Q: What does mBEEF give for titanium-site hafnium (Hf<sub>Ti</sub>) in Zr<sub>3</sub>TiWSi<sub>3</sub> [P-6c2] (on 1 of 4 sublattice sites)?
A: The DOS near E<sub>F</sub> (about ±0.4 eV) is 0.564 states/eV per atom.

Task: estimate the r2SCAN+rVV10 result for a film of P-6m2 MoC(11-20) on Pmc2<sub>1</sub> AlGaN<sub>2</sub>(100) [wurtzite (11-20)].
Answer: shortest film–substrate distance 1.52 Å and interface dipole (ID) 0.69 eV

Q: What does r2SCAN+rVV10 give for Re<sub>2</sub>Co<sub>2</sub>Pd<sub>2</sub>GaAl [P-4m2]?
A: The magnetic moment is 0.59 Bohr magnetons per atom.

Q: What does r2SCAN give for Ca4Au3Ge [Pmm2]?
A: The 44 component of the elastic stiffness tensor in Voigt notation is 23.4 GPa, the 55 component of the elastic stiffness tensor in Voigt notation is 14.7 GPa and the 66 component of the elastic stiffness tensor in Voigt notation is 36.1 GPa.

Task: estimate the r2SCAN+rVV10 result for Sr<sub>2</sub>GeS<sub>4</sub> [Ama2].
Answer: principal EFG component V<sub>zz</sub> at the Ge site 1.57 ×10²¹ V/m², EFG asymmetry parameter η at the Ge site 0.49, absolute value of the nuclear quadrupole coupling constant of germanium 7.44 MHz and highest Ge NQR frequency 1.22 MHz

Q: What does r2SCAN give for NaLiLa2S4 [Imma]?
A: The splitting of the top two valence bands is 0.00 eV.

Q: What does GFN1-xTB (tight binding) give for Ga<sub>4</sub>AsP<sub>3</sub> [Amm2]?
A: The maximum phonon frequency at Γ (simulation cell) is 335.3 cm^-1 and the energy of mixing ΔE<sub>mix</sub> (reference states: GaAs and GaP, both in space group P42/mnm) is -12.85 meV atom⁻¹.

Task: estimate the PBEsol result for Ti<sub>2</sub>MnFeRu<sub>4</sub> [I4/mmm].
Answer: mean atomic volume 13.4 Å3/atom

Task: estimate the r2SCAN+U result for CsPb2NpCl8 [P-1].
Answer: magnetic moment 0.33 Bohr magnetons per atom

Q: What does r2SCAN give for Ni<sub>2</sub>InGa<sub>2</sub> [P-3m1]?
A: The Ni 3d electron count per atom (filled states) is 8.9, the occupied Ni 3d band center relative to the Fermi level is -2.04 eV, the In 5s electron count per atom (filled states) is 1.1, the occupied In 5s band center relative to the Fermi level is -6.41 eV, the In 5p electron count per atom (filled states) is 2.1 and the occupied In 5p band center relative to the Fermi level is -4.20 eV.

Q: What does r2SCAN give for ScZr<sub>3</sub> [Imm2]?
A: The abs. cross section per particle volume (small sphere in water, 400–700 nm) is 13 μm²/μm³ and the abs. cross section per particle volume (small sphere in water, 700–1350 nm) is 4.5 μm²/μm³.

Q: What does LDA give for Cs<sub>3</sub>BO<sub>3</sub> [P6<sub>3</sub>/m]?
A: The calculated band-gap energy is 0.72 eV.

Task: estimate the r2SCAN result for LaIrIn [Pnma].
Answer: density of states at the Fermi level with spin-orbit coupling 0.59 per eV per atom

Experiment gives Ba2MgWO6 (Fm-3m) a = 8.098 Å.
Q: What does HSE06+D3 give for double perovskite Ba2MgWO6 [Fm-3m]?
A: The length of lattice vector a is 8.019 Å.

Q: What does r2SCAN give for Tb<sub>4</sub>Ir<sub>7</sub>Ge<sub>6</sub> [Im-3m]?
A: The 11 component of the elastic stiffness tensor in Voigt notation is 293 GPa, the 12 component of the elastic stiffness tensor in Voigt notation is 111 GPa and the 44 component of the elastic stiffness tensor in Voigt notation is 114 GPa.

Task: estimate the rev-vdW-DF2 result for GeAsSe [Pnna].
Answer: formation energy from the elements -0.14 eV/atom

Task: estimate the r2SCAN result for VWCr2 [P4/mmm].
Answer: ⟨q<sub>Bader</sub>⟩(V) 0.68 e, ⟨q<sub>Bader</sub>⟩(W) -0.63 e and ⟨q<sub>Bader</sub>⟩(Cr) -0.03 e

Q: What does HSE06 give for CdGe<sub>2</sub>O<sub>5</sub> [Cmcm]?
A: The magnetic moment is 0.00 Bohr magnetons per atom.

Task: estimate the r2SCAN+rVV10 result for Cu<sub>3</sub>NbTe<sub>2</sub>Se<sub>2</sub> [Cmm2].
Answer: shear modulus G 26 GPa and Young's modulus 64 GPa

Q: What does r2SCAN give for Ni<sub>2</sub>RhGa<sub>3</sub> [P4/mmm]?
A: The Ni 3d electron count per atom (filled states) is 8.9, the occupied Ni 3d band center relative to the Fermi level is -2.20 eV, the Rh 4d electron count per atom (filled states) is 8.4, the occupied Rh 4d band center relative to the Fermi level is -3.15 eV, the Ga 4s electron count per atom (filled states) is 1.0 and the occupied Ga 4s band center relative to the Fermi level is -8.02 eV.

Q: What does r2SCAN+rVV10 give for Y<sub>2</sub>SbTe [R3m]?
A: The Y 4d electron count per atom (filled states) is 2.1, the Sb 5s electron count per atom (filled states) is 1.5, the occupied Sb 5s band center relative to the Fermi level is -9.77 eV, the Sb 5p electron count per atom (filled states) is 3.9, the occupied Sb 5p band center relative to the Fermi level is -2.86 eV and the Te 5s electron count per atom (filled states) is 1.7.

Q: What does r2SCAN give for the (10-11) face of Y<sub>5</sub>Ge<sub>3</sub> [P6<sub>3</sub>/mcm] (top layer 2 Y, then Ge and, on the other side, top layer Ge, then Y)?
A: The average surface energy is 1.36 J/m^2 and the azimuthally averaged mean surface stress (tensile > 0) is 0.9 N/m.

In experiments on (NH4)2Fe(C2O4)Cl3·2H2O (P21/m), the volume is 10.74 Å³/atom (293 K, diffraction).
Task: estimate the r2SCAN+U+rVV10 result for (NH<sub>4</sub>)<sub>2</sub>Fe(C<sub>2</sub>O<sub>4</sub>)Cl<sub>3</sub>·2H<sub>2</sub>O [P2<sub>1</sub>/m].
Answer: mean atomic volume 11.2 Å3/atom

Task: estimate the r2SCAN result for CaCdGe [P4/nmm] (with the lattice vectors of CaMgGe).
Answer: DOS near E<sub>F</sub> (about ±0.2 eV) 0.161 states/eV per atom

Q: What does a hydrogen-like model (on r2SCAN's band mass) give for interstitial Cu in BaIn2O4 [P21/c] (remark: a hydrogen-like estimate)?
A: The DD-RSH-CAM donor transition level below the conduction band minimum is 0.01 eV.

Q: What does r2SCAN give for a complex of aluminum-site boron and the nitrogen vacancy (B<sub>Al</sub>–V<sub>N</sub>) in AlN (remark: B_Al–v_N can rearrange into a lower defect)?
A: The E(3+/2+) - E<sub>VBM</sub> is 0.70 eV, the E(2+/+) - E<sub>VBM</sub> is 0.89 eV, the E(+/0) - E<sub>VBM</sub> is 3.96 eV and the E(0/-) - E<sub>VBM</sub> is 4.19 eV.

Task: estimate the r2SCAN result for Ti2TaPd [P4/mmm].
Answer: ε″ (interband, 0.5 eV) 59, ε″ (interband, 0.75 eV) 59, ε″ (interband, 1 eV) 42, ε″ (interband, 1.25 eV) 36, ε″ (interband, 1.5 eV) 31 and ε″ (interband, 2 eV) 20

Task: estimate the r2SCAN+U result for KCr(PO4)F [Pna21].
Answer: NN P–O separation 1.53 Å, NN Cr–O separation 1.92 Å, NN Cr–F separation 1.94 Å and NN K–F separation 2.65 Å

Q: What does r2SCAN+U give for MgNiRhO4 [Imma]?
A: The ⟨q<sub>Bader</sub>⟩(Mg) is 1.75 e, the ⟨q<sub>Bader</sub>⟩(Ni) is 1.36 e, the ⟨q<sub>Bader</sub>⟩(Rh) is 1.57 e and the ⟨q<sub>Bader</sub>⟩(O) is -1.17 e.

Task: estimate the r2SCAN result for Y<sub>2</sub>Sc<sub>2</sub>Te<sub>3</sub>Se<sub>2</sub>S<sub>2</sub> [P2/m].
Answer: formation energy from the elements -1.75 eV/atom

Task: estimate the r2SCAN+rVV10 result for CuC<sub>2</sub>S<sub>2</sub>O<sub>6</sub>F<sub>6</sub> [P-1] (remark: without LO-TO splitting).
Answer: top zone-centre optical mode 1266 cm^-1

Q: What does r2SCAN+rVV10 give for the interface between Ni(111) and LiF(001) (remark: this method failed a lab check: a work of adhesion's change between two substrates)?
A: The W<sub>sep</sub> is 0.400 J/m^2, the adhesion work (no more than twice the surface energy of the metal) is 0.404 J/m^2 and the θ<sub>c</sub> is 147 °.